periclase (magnesium oxide) / r²SCAN+U / formation energy -3.05 eV/atom; vs experiment: formation enthalpy = -601.7 kJ/mol, or -3.1181 eV/atom (298 K, coarse-crystalline)
Bi2Sn2Se5 [C2/m] / r²SCAN+rVV10 / highest vibration at Γ, without the longitudinal shift 161 cm⁻¹
orthorhombic Ba1 Br4 Zn1 [P2_12_12_1, orthorhombic] / a hybrid's calculation of manganese's light (HSE06 ΔSCF on r²SCAN+U's structure, scaled to measurement) / energy of Mn²⁺'s emission 2.26 eV
monoclinic Bi2 Cl1 In1 S4 [C2/m, monoclinic] / HSE06 / calculated least direct gap 2.38 eV
cubic lanthanum monohydride (LaH) [Fm-3m, cubic] / PBEsol with the coupling to phonons / Sommerfeld coefficient γ 2.35 mJ/(mol K²)
monoclinic F4 Li11 O9 Ta3 [Cm, monoclinic] / r²SCAN+rVV10 with independent particles and HSE06's gap, where absorption reaches 1 per μm (remark: 0.64 eV above the gap) / photon energy at which absorption reaches 1 per μm 3.35 eV
CaIr2B2 [Fddd] / r²SCAN+rVV10 / volume 14.5 Å³/atom; vs experiment: volume = 14.59 Å³/atom (diffraction)
Ti2CF2 MXene / PBEsol / density 4.05 g/cm³ / states at Fermi level 0.40 per eV per atom
tetragonal In1 Sn2 Yb2 [P4bm, tetragonal] / r2SCAN / calculated band gap 0.00 eV
tetragonal Hg1 In1 Mg4 [P4/mmm, tetragonal] / PBEsol / phonon-limited resistivity at 300 K along the best direction 6.76 μΩ cm / ratio of the highest to the lowest resistivity by direction 1.22 / phonon-limited resistivity at 77 K by Ziman's formula 1.45 μΩ cm / rise of the phonon-limited resistivity with temperature at 300 K 0.35 % per K / Drude lifetime of the electrons at 300 K 10.0 fs / plasma energy in PBEsol 8.24 eV
rhombohedral Ge3 Mn1 Se4 [R3m, rhombohedral] / r²SCAN+rVV10 / volume 21.7 Å³/atom
antifluorite sodium sulfide [Fm-3m, cubic] / HSE06 / calculated smallest direct gap 3.550 eV
Zn4P2Se [I-4m2], gap: HSE06, wavelength: 589, thickness: 500 / r²SCAN with independent particles and HSE06's gap, at long wavelengths / long-wave refractive index by independent particles 3.06 / long-wave birefringence by independent particles 0.052
rhombohedral Li3 Pt1 Si1 [R3m, rhombohedral] / PBEsol / volume 13.5 Å³/atom
trigonal As2 Ca1 Mg2 [P-3m1, trigonal], at 2 GPa / PBEsol / lattice constant a 4.294 Å / lattice constant c 6.937 Å / density 3.576 g/cm³ / mean distance to the nearest neighbour 2.694 Å / shortest distance from As to its first shell of neighbours 2.616 Å / longest distance from As to its first shell of neighbours 3.005 Å; vs experiment: As2 Ca1 Mg2 (Al2CaSi2 type, P-3m1) at ambient pressure: density = 3.4 g/cm³ (X-ray density); As2 Ca1 Mg2 (P-3m1) at ambient pressure: a = 4.34, c = 7.13 Å (diffraction)
MgInAlO4 [Imma], -2% uniaxial strain along [001] / PBEsol / volume 11.1 Å³/atom
cubic As1 Au1 Sn1 [P2_13, cubic] / r²SCAN+rVV10 / density 9.88 g/cm³ / energy above competing phases -13 meV/atom / cohesive energy 3.55 eV/atom / states at Fermi level 0.25 per eV per atom
tetragonal Br2 Cu2 F4 Sn1 [I4/mmm, tetragonal] / r²SCAN+rVV10 / density 5.08 g/cm³ / cohesive energy 3.61 eV/atom
hexagonal diamond silicon [P6_3/mmc, hexagonal], +1.5% shear strain between [1-100] and [11-20] / modified Tersoff (force field) / lowest optical phonon at the zone centre (negative if imaginary) 183.5 cm⁻¹
cubic zinc sulfide / PBEsol / Poisson's ratio (Hill average) 0.308 / longitudinal speed of sound in a polycrystal 5.472 km/s / transverse speed of sound in a polycrystal 2.883 km/s / elastic Debye temperature 358.1 K; vs experiment: Poisson's ratio = 0.29 (sphalerite, CVD material), longitudinal speed of sound = 5.51 km/s (β), transverse speed of sound = 2.56 km/s (sphalerite), Debye temperature = 315 K (cubic, 300 K)
Cs2Sn2O3 [Pmmn] / r²SCAN+rVV10 / calculated band gap 1.47 eV
tetragonal Cd5 Ru1 Sc4 [P4/m, tetragonal] / r2SCAN / net magnetic moment 0.00 μB/atom
fcc copper / LDA (VWN)+SOC / density of states within about 0.2 eV of the Fermi level 0.296 states/eV per atom / mean Fermi velocity 10.95 10⁵ m/s
RbYS2 [R-3m] / GW (G₀W₀@PBE) / calculated band gap 3.68 eV; vs experiment: RbYS2 (R-3m): band gap = 4.04 eV (doped, band edge in photoluminescence excitation)
monoclinic Co2 Mn1 Na1 O6 [Cm, monoclinic] / r²SCAN+U / density 4.14 g/cm³ / energy above competing phases 31 meV/atom
orthorhombic Cs2 Pd1 Se2 [Immm, orthorhombic] / r²SCAN+rVV10 / volume 31.7 Å³/atom
cubic vanadium (V) [Im-3m, cubic], +0.5% uniaxial strain along [001] / PBEsol / density 6.519 g/cm³ / mean distance to the nearest neighbour 2.564 Å / shortest distance from V to its first shell of neighbours 2.564 Å / longest distance from V to its first shell of neighbours 2.564 Å / mean transverse strain -0.181 %; vs experiment: unstrained V (bcc, Im-3m): density = 5.96 g/cm³ (293 K)
scheelite cerium(IV) germanate / r²SCAN+U / density 6.35 g/cm³ / energy above competing phases 22 meV/atom
(111) orthorhombic Ga1 Th1 surface [Cmcm, orthorhombic] / PBE / surface energy 1.12 J/m2
hexagonal Li1 Pt5 [P6/mmm, hexagonal] / PBEsol / density 15.76 g/cm³ / mean distance to the nearest neighbour 2.696 Å / lattice constant a 5.229 Å / lattice constant c 4.371 Å / mean distance from the Li site to its 18 nearest neighbours 3.278 Å
Cs2NaCeCl6 [Fm-3m] / r²SCAN+rVV10 / volume 31.9 Å³/atom
SiH2(CH3)(OCH3) precursor at a process temperature of 200 °C / PBE-D3 / saddle energy on oxide 0.68 eV / reaction energy on oxide -0.17 eV / log10 of the exposure that coats the hole, in Pa·s 9.30 / log10 of the slower surface's coated share -2.05